r²SCAN predicts that V_Zn^× in inverse spinel Zn2SnO4 (Imma) (Wyckoff 4c, x = 0.25, y = 0.25, z = 0.25, zinc-rich) has an unrelaxed defect formation energy of 6.91 eV.
HSE gives LiAgTcF6 (P-31c) a theoretical bandgap energy of 3.9 eV.
GGA-PBEsol gives Sn3PdNi12 (P4/mmm) a calculated density of 9.928 g/cm^3, an average distance from each atom to its closest neighbor of 2.568 Å, a lattice parameter a of 3.666 Å, a lattice parameter c of 14.52 Å and a ⟨dNN⟩ (Pd site, 12-fold coordination) of 2.550 Å.
r2SCAN+rVV10 predicts that Pa6NCl15 (Im-3m) has an energy above hull (E_hull) of 106 meV/atom, an E_coh of 5.04 eV per atom, a calculated density of 5.55 g/cm^3 and a ΔHf (incl. SOC) of -2.055 eV per atom.
r2SCAN+D3(BJ)-ATM+SOC gives SrCu2Si2 (I4/mmm) (remark: doubtful: it includes the strain energy of another functional's geometry) a ΔEf of -0.4 eV per atom.
r²SCAN gives Hf2ZrS4Te2 (P3m1) (remark: doubtful: it includes the strain energy of another functional's geometry) a ΔEf of -1.5 eV per atom.
HSE gives YScC (P2/m) (+0.8% uniaxial strain along [010]) a DOS near EF (about ±0.2 eV) of 0.444 states/eV per atom, an energy relative to the unstrained structure of 0.609 meV/atom and a tension-positive uniaxial stress of 1.319 GPa.
r²SCAN predicts that SrRh6SiP3 (P-6m2) (remark: metallic, and in good metals electrons carry most of the heat) has a bulk/shear modulus ratio of 2.89, a speed of sound (longitudinal) of 5.89 km s⁻¹, a shear wave velocity of 2.87 km s⁻¹, a Debye-averaged speed of sound of 3.22 km s⁻¹, a Debye temperature of 393 K and an amorphous limit of the lattice thermal conductivity of 1.1 W m⁻¹ K⁻¹.
r2SCAN+rVV10 gives C7H8BNO2 (P2_12_12_1) an average QTAIM charge of C of 0.20 e, an average QTAIM charge of H of 0.07 e, an average QTAIM charge of B of 2.29 e, an average QTAIM charge of O of -1.34 e and an average QTAIM charge of N of -1.50 e.
r2SCAN with HSE06 band edges predicts that V_O in La2Ta3O8S2 (Pnnm) (Wyckoff position 4g (0.13, 0.55, 0), chemical potential limit giving the lowest defect formation energy) (remark: further charges may be stable) has an E_form (EF at midgap) of 1.86 eV.
r2SCAN+rVV10 gives C4H7NO6 (P21/c) an energy above hull (E_hull) of 100 meV/atom, an E_coh of 4.68 eV per atom and a calculated density of 1.79 g/cm^3.
GGA-PBEsol predicts that K2Al2O2TeS (Pmm2) has a ΔEf of -1.5 eV per atom.
r2SCAN+U predicts that Pb2V3O9 (Cc) has a volume of 14 Å3/atom. Experiment gives Pb2V3O9 (P1) a volume of 13.55 Å³/atom (293 K, diffraction).
r2SCAN+U predicts that Na2FeAtO6 (P2_1/c) has a hole effective mass at 4° from the normal to the ab plane of 0.78 mₑ, a b-axis hole effective mass of 1.6 mₑ and a mh* (4° from a) of 1.7 mₑ.
r2SCAN+rVV10 with HSE06 band edges predicts that AlInAs2(001) [zincblende (100)] grown on LaCuO2(01-12) has a valence band offset ΔEv (positive if lower in LaCuO2) of 1.71 eV and a conduction band offset ΔEc (positive if lower in LaCuO2) of -0.71 eV.
r²SCAN predicts that BaCu(SeO3)2 (C2/c) has a first moment of the normalized barium partial phonon density of states of 91 cm^-1, a first moment of the normalized copper partial phonon density of states of 211 cm^-1, a first moment of the normalized selenium partial phonon density of states of 249 cm^-1 and a first moment of the normalized oxygen partial phonon density of states of 420 cm^-1.
r²SCAN predicts that beta-TiCu4 has an elastic tensor component C44 of 36.3 GPa, an elastic tensor component C55 of 52.1 GPa and an elastic tensor component C66 of 44.7 GPa.
RPA@r2SCAN gives SnPd2Cu (Fm-3m) a ΔEf of -0.5 eV per atom.
r²SCAN predicts that La2Ni2InAl (Cm) has a theoretical bandgap energy of 0.0 eV.
r2SCAN+rVV10 with HSE06 band edges predicts that V_Bi in anti-K2NiF4-type Ca4Bi2O (growth conditions giving the lowest defect formation energy) has an E_form (EF at midgap) of 0.64 eV.
an optimally tuned hybrid with spin-orbit coupling predicts that Li4CdGe2Te2Se5 (Cc) has a theoretical bandgap energy of 2.9 eV.
r2SCAN+rVV10 predicts that TbSn3Bi5 (P3m1) has a calculated density of 8.39 g/cm^3, an energy above the convex hull of competing phases of 23 meV/atom and a DOS at EF of 0.10 per eV per atom.
r²SCAN gives the (001) surface of Hf3AlN (Cmcm) (ending in HfAl over Hf and, on the other side, ending in Hf over N) a mean surface energy γ of 2.11 J/m² and an average tensile surface stress (τ11 + τ22)/2 of 3.2 N/m.
HSE06+D3 gives a 2D sheet of Bi2SSeI2 (Pm) (2-layer-thick film) an energy of cleavage of 0.2 J/m².
r²SCAN gives CaAgAuIn (F-43m) an imaginary part of the interband dielectric function at 3 eV of 2.8 and an imaginary part of the interband dielectric function at 5 eV of 6.5.
r2SCAN with HSE06's shift predicts that amorphous Al61Hf34Si5 oxide (remark: a learned potential made the glass) has a theoretical Tauc band gap of 6.046 eV and a refractive index at 633 nm of 1.831.
r²SCAN gives SrMg6Zn6 (Immm) a critical temperature for superconductivity with Coulomb parameter μ* = 0.10 of 0.17 K and a critical temperature for superconductivity with Coulomb parameter μ* = 0.16 of 0.00 K.
r²SCAN predicts that Y2Ni2Ir5 (R-3m) has a colour parameter L* of 84, an a* (CIELAB colour) of 1, a CIELAB yellow-blue coordinate b* of 1 and a C*ab of 2.
HSE gives Zn_Cu in Na2CuH3 (Cmce) an ε(+/-) − Ev of 2.57 eV and an Ec − ε(+/-) of 1.08 eV.
GGA-PBEsol gives SnGeSi2O8 (Cmm2) a lowest zone-centre optic mode frequency (negative when imaginary) of 162.4 cm^-1, an average high-frequency dielectric constant of 4.039, a Tr(κL)/3 at room temperature of 18.65 W m⁻¹ K⁻¹, an average lattice thermal conductivity of the isotopically pure crystal at room temperature of 19.24 W m⁻¹ K⁻¹ and a n_avg (long-wavelength limit, mean over directions) of 2.010.
r²SCAN gives Si2ON2 (Cmc21) a Si root mean square displacement (1D RMSD) at 298 K of 0.054 Å, an O root mean square displacement (1D RMSD) at 298 K of 0.081 Å and a N root mean square displacement (1D RMSD) at 298 K of 0.065 Å.
r2SCAN+U gives Na3CrCl6 (P-31c) a chromium electric field gradient (Vzz) of -0.095 ×10²¹ V/m², an EFG asymmetry (Cr) of 0.00, an absolute value of the nuclear quadrupole coupling constant of chromium of 0.343 MHz, a highest Cr NQR frequency of 0.171 MHz, a chlorine electric field gradient (Vzz) of 11.4 ×10²¹ V/m² and an EFG asymmetry (Cl) of 0.16.